First-principles data

CrMg<sub>2</sub>Pd<sub>9</sub> (P4/mmm) by r2SCAN -> bulk modulus B 151 GPa
Cl<sub>6</sub>CsGaSr (P312) by MACE-MPA-0+D3(BJ) (machine-learned potential) -> bulk modulus B 15 GPa
CdCu<sub>2</sub>SiTe<sub>4</sub> (Pmn2<sub>1</sub>) by r2SCAN+rVV10 -> bulk modulus B 56 GPa
Cu<sub>2</sub>PdSc<sub>4</sub>Zn (R-3m) by r2SCAN -> bulk modulus B 97 GPa
ZrAuIn (P-62m) by r2SCAN+rVV10 -> bulk modulus B 135 GPa
Al<sub>2</sub>As<sub>3</sub>B<sub>3</sub>Sb<sub>2</sub> (Imm2) by MACE-MPA-0 (machine-learned potential) (remark: doubtful: it relaxed to a cell whose proportions differ from the given one's by over 8%) -> bulk modulus B 86 GPa
CuLa<sub>2</sub>Pd<sub>2</sub> (Immm) by r2SCAN -> bulk modulus B 83 GPa
Cr<sub>2</sub>H<sub>5</sub>Mn<sub>3</sub> (P-3m1) by r2SCAN -> bulk modulus B 80 GPa
As<sub>4</sub>CdGa<sub>4</sub>S (I-4) by r2SCAN+rVV10 -> bulk modulus B 69 GPa
Cs<sub>4</sub>O<sub>5</sub>Rh (I4) by r2SCAN -> bulk modulus B 27 GPa
Ga<sub>3</sub>Rh<sub>4</sub>V (P4/mmm) by r2SCAN -> bulk modulus B 210 GPa
thortveitite-type calcium pyroarsenate by r2SCAN -> bulk modulus B 88 GPa
ClGaH<sub>4</sub>Na<sub>2</sub>O<sub>4</sub> (P4/nmm) by MACE-MPA-0+D3(BJ) (machine-learned potential) -> bulk modulus B 30 GPa
γ-CuI (F-43m), on the r2SCAN+rVV10 structure by AFQMC, under hydrostatic pressure (remark: in a supercell of 8 atoms, carried to the infinite crystal by the RPA) -> bulk modulus B 38 GPa [lab value: bulk modulus 36.6 GPa (powder, high-pressure neutron diffraction)]
NbVW<sub>6</sub> (P4/mmm) by r2SCAN -> bulk modulus B 286 GPa
AlCNSi (Pmn2<sub>1</sub>) by r2SCAN+rVV10 -> bulk modulus B 220 GPa
Al<sub>2</sub>As<sub>4</sub>MgSn (I-42m) by r2SCAN -> bulk modulus B 65 GPa
As<sub>27</sub>B<sub>26</sub>Ga (I-4m2) by r2SCAN -> bulk modulus B 137 GPa
Ta4InGeC2 (P-6m2, hexagonal) by r2SCAN -> bulk modulus B 202 GPa
Al<sub>2</sub>Si<sub>2</sub>Y (P-3m1) by r2SCAN -> bulk modulus B 83 GPa
TiMn (Pm-3m) by r2SCAN -> bulk modulus B 85 GPa
HfZr4Co5 (P4/mmm) by r2SCAN -> bulk modulus B 137 GPa
delta-ZnAu2(CN)4 (C2/c) by r2SCAN -> bulk modulus B 21 GPa [lab value: ZnAu2(CN)4 (alpha polymorph, hexagonal, quartz-like, P6222): bulk modulus 16.7 GPa (298 K, variable-pressure crystallography)]
TaCrGe (P-62m) by r2SCAN -> bulk modulus B 156 GPa